DFT results

Crystal, Space group, Case, measured, Theory, Remark, Result
KIF₆, No. 148, -, -, PET-MAD-S 1.6 (machine-learned potential), -, lowest zone-center optical phonon frequency (negative if imaginary) -71.58 cm^-1
a-SiO₁.₅₀₅N₀.₃₃, -, -, -, r2SCAN+rVV10, a learned potential made the glass, glass-limit thermal conductivity at 300 K from Cahill's formula 1.2 W/(m K); glass-limit thermal conductivity from Cahill's formula for T ≫ ΘD 1.4 W/(m K); longitudinal sound speed cL 6.86 km s⁻¹; shear wave velocity 4.04 km s⁻¹
Cu₂HfSi₂, No. 139, -, -, DFT (r2SCAN), -, elastic shear modulus 71 GPa; modulus of elasticity 186 GPa
PdRhMg₂, No. 225, "neutral magnesium vacancy (V_{Mg}), Mg-rich growth conditions", -, DFT (r2SCAN), -, E_f 3.35 eV
Co₂Ru₂YLaB₄, No. 21, -, -, CHGNet 0.3.0 (machine-learned potential), -, lowest zone-center optical phonon frequency (negative if imaginary) 63.33 cm^-1
BiZnSr₂P, No. 11, "substitutional lithium impurity at the strontium site (Li_{Sr}), 2e position (0.19, 0.25, 0.39), grown under conditions most conducive to this defect", -, r2SCAN+rVV10 with HSE06 band edges, -, defect formation enthalpy with the Fermi energy at midgap 1.07 eV
cubic TiN(100) deposited on tetragonal InGaP₂(100) [zincblende (110)], -, -, -, r2SCAN+rVV10, -, shortest interatomic distance across the interface 2.66 Å; interface dipole (ID) -1.74 eV
D024 HfPd3, P63/mmc, -, formation enthalpy -354 kJ/mol, SCAN, -, ΔEf -0.92 eV/atom
ordered Sb₂Se₂.₆₂₅S₀.₃₇₅, No. 2, "sulfur vacancy (V_{S}), most favourable growth environment for this defect, position 2i, (x, y, z) = (0.12, 0.81, 0.3)", -, r2SCAN+rVV10 with HSE06 band edges, further charges may be stable, defect formation energy at the valence band maximum (q = +2) -0.53 eV; defect formation energy at the valence band maximum (q = +1) 0.41 eV; defect formation energy at the valence band maximum (q = 0) 1.00 eV
CeBaK₂Se₄, No. 10, -, -, r2SCAN+rVV10, -, V/N 32.7 Å³/atom
ordered K₀.₅Li₀.₅CuBr₂, No. 23, -, -, hybrid DFT (HSE06), -, theoretical bandgap energy 3.45 eV
SnSO₄, No. 2, -, -, r2SCAN+rVV10, -, cV(298 K) 0.473 J/(g K)